formula; symmetry; case; theory; remark; calculated band gap [eV]; measured
ZrTi₃Mo₆Cr₂; R3m, rhombohedral; -; HSE06; -; 0.00; -
(SF₃)(BF₄); P2₁3, cubic; -; HSE06+D3; -; 7.77; -
K18VAs5S24; P-4; -; HSE06; -; 3.08; -
K₃Sr₁₆Sm₅As₂S₂₂; Cm, monoclinic; -; HSE06; 4f levels left out; 2.17; -
MoCo₅PtAl; Amm2, orthorhombic; -; LDA; -; 0.00; -
Cu₂InAlS₄; I4̄2m, tetragonal; -1.5% [001] uniaxial strain; mBEEF; -; 1.01; -
InAlAs₂; P3m1, trigonal; -3% biaxial strain parallel to (112̄0); evGW0@r2SCAN; -; 1.41; -
RbMgAuS₂; Cmme, orthorhombic; -; rSCAN; -; 2.60; -
Pb₂CdS₂Se; Cm, monoclinic; -; HSE06; -; 1.37; -
LaAlZrO₅; C2, monoclinic; -; r²SCAN; -; 3.91; -
(C5H9N2)(HF2); P21/m; -; HSE06; -; 5.26; -
1T-TiTe₂; P3̄m1, trigonal; -; HSE06, corrected for spin-orbit coupling; -; 0.00; band gap = 0 eV (metallic, no gap)
In₃Ag₂Co₂Sb₃; P3m1, trigonal; at 8 gigapascals; HSE12s; -; 0.00; -
LiCaBN2; I-4m2; -; HSE06; -; 3.54; -
Ag₂GeTe₂S; Cmc2₁, orthorhombic; -; HSE06+D3; -; 0.85; -
Pd₃Au₂Sb; Cmmm, orthorhombic; -; r²SCAN; -; 0.00; -
RbTl₂Cu₂F₇; I4/mmm, tetragonal; -; HSE06; -; 2.68; -
Ca3MgPAsI2; Pm; -; HSE06; -; 2.10; -
(010)-oriented Ta₃WMo surface; C2/m, monoclinic; slab thickness = 6.8 Å; r²SCAN; -; 0.00; -
(100)-oriented NbCrTe₅ surface; P2₁/m, monoclinic; slab thickness = 8.8 Å; HSE06; -; 0.00; -
spinel ZnCr₂O₄; -; based on the r²SCAN + U crystal structure; G0W0@r2SCAN+U; -; 4.27; -
Tl₃SeO₄F; I4/mcm, tetragonal; +2.4% [001] uniaxial strain; GGA-PBEsol; -; 2.60; -
Li₆GeO₄Br₂; F4̄3m, cubic; -; HSE06; -; 5.79; -
Hf₃Ti₃In₂; C222, orthorhombic; -; HSE06; -; 0.00; -
chalcopyrite ZnGeSb₂; -; -; HSE06; -; 0.61; -
Nb₂H; C222, orthorhombic; -; LDA; -; 0.00; -
AgZn₂I₅; P1, triclinic; -; DD-PBE0; -; 4.08; -
PbMg₂ZnTe₄; Pmm2, orthorhombic; -; GLLB-SC; -; 2.01; -
NaNiCl₃; R3̄, rhombohedral; -; PBEsol+U+SOC; -; 2.92; -
Cs₂Rb₃UO₆; C2/m, monoclinic; -; r²SCAN; -; 0.11; -
CsMnPO₃F₃; C222₁, orthorhombic; -; HSE06; -; 3.17; -
(100)-oriented Rb₂RuCl₅Br surface; I4mm, tetragonal; slab thickness = 10.6 Å; HSE06; -; 1.57; -